Calculated properties

[r²SCAN] orthorhombic Ag3RhF8 (C222) (remark: has imaginary modes): most negative phonon frequency = -20 cm⁻¹
[G0W0 from r2SCAN] B2 HfRu (Pm-3m): G0W0 electron lifetime at 2 eV = 11.5 fs, λ_IMFP of electrons at an energy of 2 eV (G0W0) = 5.3 nm, λ_IMFP of electrons at an energy of 5 eV (G0W0) = 1.35 nm, G0W0 quasiparticle lifetime of holes 2 eV below the Fermi level = 20.1 fs, inelastic scattering length of holes at 2 eV in the G0W0 approximation = 8.4 nm
[r²SCAN] AgTi3S6 (P-31c): superconducting transition temperature for μ* = 0.10 = 0.17 K, superconducting transition temperature for μ* = 0.16 = 0.00 K
[r²SCAN] monoclinic Y4GeAs2Se (P2/m): zz component of the Ge electric-field-gradient tensor in its principal axis system = 1.92 ×10²¹ V/m², EFG asymmetry parameter η at the Ge site = 0.80, magnitude of CQ(Ge) = 9.10 MHz, highest NQR transition frequency for Ge = 1.44 MHz, zz component of the Se electric-field-gradient tensor in its principal axis system = -2.52 ×10²¹ V/m², EFG asymmetry parameter η at the Se site = 0.20
[PBEsol] Mg2ZnHgSSe3 (Pm) (remark: doubtful): static dielectric constant = 10.9
[HSE06+D3] NbOI2 (C2/m): average distance between Nb and its 2 nearest neighbours = 1.923 Å
[r2SCAN with hybrid band edges] GaN/a-Ca0.7Si0.3O0.95N0.24 interface (remark: a learned potential made the glass; this method failed a lab check: barrier for electrons): electron barrier height = 1.515 eV
[r2SCAN+rVV10 shifted to the HSE06 gap] monoclinic CsTlNbBr6 (C2/c): calculated excess of the optical onset over the energy gap = 0.15 eV, direct-transition absorption onset at α = 10 × 10⁴ cm⁻¹ = 3.27 eV, 589 nm absorption coefficient due to k-conserving transitions = 0.00 per μm, photovoltaic efficiency limit of a 0.5 μm film from direct optical transitions = 11.4 %
[r2SCAN+SOC] BaSi(AsO4)2 (C2/m), holes: thermoelectric power at 600 K and a carrier density of 1e+18 cm⁻³ = 765 uV/K, thermoelectric power at 600 K and a carrier density of 1e+19 cm⁻³ = 567 uV/K, thermoelectric power at 600 K and a carrier density of 1e+20 cm⁻³ = 368 uV/K, thermoelectric power at 600 K and a carrier density of 1e+21 cm⁻³ = 171 uV/K
[PET-OMAD-S (machine-learned potential)] cubic Lu6In2O (Fm-3m): K0 = 71 GPa
[r2SCAN+rVV10] monoclinic C16H13NO2S (Cc): n-type DOS effective mass = 6.8 m0, conduction-band effective DOS at 300 K = 4.4e+20 per cm³, energy separation to the next conduction band = 0.00 eV, hole eff. mass = 3.0 m0, valence band DOS mass = 5.8 m0, effective density of states in the valence band at 300 K = 3.5e+20 per cm³
[r²SCAN] tetragonal Sr4RhAu (P4/mmm): ⟨q_Bader⟩(Sr) = 1.17 e, ⟨q_Bader⟩(Rh) = -2.54 e, ⟨q_Bader⟩(Au) = -2.13 e
[r²SCAN] scheelite-type LiYbF4 (remark: without LO-TO splitting): highest-frequency Γ mode without LO–TO splitting = 475 cm⁻¹
[r2SCAN+rVV10] triclinic C16H14N2O4Zn (P-1): n-type DOS effective mass = 12 m0, conduction-band effective DOS at 300 K = 9.9e+20 per cm³, energy separation to the next conduction band = 0.02 eV, hole eff. mass = 8.7 m0, valence band DOS mass = 8.1 m0, effective density of states in the valence band at 300 K = 5.8e+20 per cm³
[r²SCAN] monoclinic RbCoTiSe3 (P21/m): net magnetic moment μ = 0.00 μ_B/atom
[HSE06] diamond cubic Si (Fd-3m), (Pt_Si–Te_Si) defect complex: pair binding energy (isolated defects minus complex) for Pt_Si^{0} + Te_Si^{+2} -> (Pt_Si-Te_Si)^{+2} = 0.83 eV, pair binding energy (isolated defects minus complex) for Pt_Si^{0} + Te_Si^{+1} -> (Pt_Si-Te_Si)^{+1} = 1.30 eV, pair binding energy (isolated defects minus complex) for Pt_Si^{-1} + Te_Si^{+1} -> (Pt_Si-Te_Si)^{0} = 1.51 eV
[r²SCAN] tetragonal Ra2InO3F (P4/nmm): ⟨q_Bader⟩(Ra) = 1.61 e, ⟨q_Bader⟩(In) = 1.88 e, ⟨q_Bader⟩(O) = -1.41 e, ⟨q_Bader⟩(F) = -0.89 e
[r²SCAN] tetragonal ZrRh4In3 (I4/mmm): formation enthalpy = -0.69 eV/atom
[HSE06+SOC] NbFeSb (F-43m), holes: thermoelectric power at 900 K and a carrier density of 1e+18 cm⁻³ = 768 uV/K, thermoelectric power at 900 K and a carrier density of 1e+19 cm⁻³ = 607 uV/K, thermoelectric power at 900 K and a carrier density of 1e+20 cm⁻³ = 410 uV/K, thermoelectric power at 900 K and a carrier density of 1e+21 cm⁻³ = 220 uV/K
[HSE06] Cu2Ag7 (P-31m), at 6 GPa: calculated energy gap = 0.00 eV
[HSEsol+SOC] orthorhombic Pb3Ge5 (Amm2), (010)-plane biaxial strain: +0.75%: calculated energy gap = 0.00 eV
[r²SCAN] orthorhombic Bi2TeO6 (001) surface (Cmce), a half layer of O termination above O, from the bulk band edges: surface electron affinity (EA) = 5.20 eV
[r²SCAN] tetragonal TlNi2S2 (I4/mmm): high-frequency edge of the phonon DOS = 314 cm⁻¹, ⟨ωph⟩ = 161 cm⁻¹, ΘD from the first moment of the phonon DOS = 308 K, maximum phonon gap width Δω_max = 61 cm⁻¹, zero-point vibrational energy (ZPVE) = 29.9 meV per atom, constant-volume specific heat capacity at 298 K = 0.303 J/(g K); vs lab value: Debye temperature 197 K (ThCr2Si2-type tetragonal, single crystal, calorimetric, specific heat at 1 T)
[ensemble Monte Carlo (on r2SCAN's valleys corrected by HSE06)] tetragonal AgMg2AlTe4 (I-4), bands: hse06, direction: fastest, kelvin: 300, field: 20, length: 50: electron peak velocity v_peak = 1.35 10⁷ cm/s, E-field to attain 90% of max. electron velocity = 25 kV/cm, electron peak-velocity field = 36 kV/cm, electron drift velocity reduction from E_peak to 2E_peak = 23 %, electron drift velocity vd at E = 20 kV/cm = 1.065 10⁷ cm/s, average energy per electron in an electric field of 20 kV/cm = 0.069 eV